Computed values

At the PBEsol+DMFT level, Heusler TiCo$_{2}$Al [Fm-3m, cubic] (+2% [110] uniaxial strain) shows a Sommerfeld parameter γ of 18.808 mJ/(mol K²).
According to PBEsol+DMFT, CoPt$_{3}$ intermetallic [C2/m, monoclinic] has a Sommerfeld parameter γ of 69.88 mJ/(mol K²).
According to PBEsol+DMFT, the iron palladium sulfide FePdS$_{2}$ [P-6m2, hexagonal] has a Sommerfeld parameter γ of 12.412 mJ/(mol K²).
According to PBEsol+DMFT, TiAg$_{2}$Al intermetallic [P4/mmm, tetragonal] has a Sommerfeld parameter γ of 13.040 mJ/(mol K²).
At the PBEsol+DMFT level, Co$_{3}$AlCu$_{2}$ intermetallic [Amm2, orthorhombic] shows a Sommerfeld parameter γ of 71.22 mJ/(mol K²).
According to PBEsol+DMFT, the (100) surface of rhodium nickel germanide Rh$_{4}$Ni$_{3}$Ge [I4/mmm, tetragonal] (thickness t = 3.8 Å) has a Sommerfeld parameter γ of 90.08 mJ/(mol K²).
At the PBEsol+DMFT level, Fe$_{2}$CoNiPd$_{4}$P$_{4}$ [I-42m, tetragonal] shows a Sommerfeld parameter γ of 11.52 mJ/(mol K²).
At the PBEsol+DMFT level, the (0001) surface of vanadium carbide V$_{3}$C$_{2}$ [R-3c, rhombohedral] (thickness t = 4.6 Å) shows a Sommerfeld parameter γ of 10.345 mJ/(mol K²).
At the PBEsol+DMFT level, Ta$_{2}$W$_{3}$Ru$_{4}$ intermetallic [P-3m1, trigonal] shows a Sommerfeld parameter γ of 27.333 mJ/(mol K²).
According to PBEsol+DMFT, AuPd2Te6 [P-31m] (-2.4% biaxial strain in the (0001) plane) has a Sommerfeld parameter γ of 11.970 mJ/(mol K²).
At the PBEsol+DMFT level, Cr7Pb [I4/mmm] (on the lattice of Cr7Ga) shows a Sommerfeld parameter γ of 18.864 mJ/(mol K²).
According to PBEsol+DMFT, the copper nickel telluride Cu$_{3}$NiTe$_{4}$ [P-43m, cubic] has a Sommerfeld parameter γ of 12.272 mJ/(mol K²).
According to PBEsol+DMFT, the lutetium nickel aluminum germanide Lu$_{3}$NiAl$_{3}$Ge$_{2}$ [P-62m, hexagonal] (using the Y$_{3}$NiAl$_{3}$Ge$_{2}$ cell parameters) has a Sommerfeld parameter γ of 9.342 mJ/(mol K²).
According to PBEsol+DMFT, Ni3AuCu2 [P6/mmm] has a Sommerfeld parameter γ of 51.618 mJ/(mol K²).
According to PBEsol+DMFT, rutile RuO$_{2}$ has a Sommerfeld parameter γ of 13.659 mJ/(mol K²). In the lab, it shows a Sommerfeld coefficient of 5.13 mJ/(mol K²) (from 1.1 to 10 K, from the heat capacity, on a single crystal).
According to PBEsol+DMFT, the (100) surface of CoCuAl intermetallic [P2$_{1}$/m, monoclinic] (thickness t = 7.7 Å) has a Sommerfeld parameter γ of 36.06 mJ/(mol K²).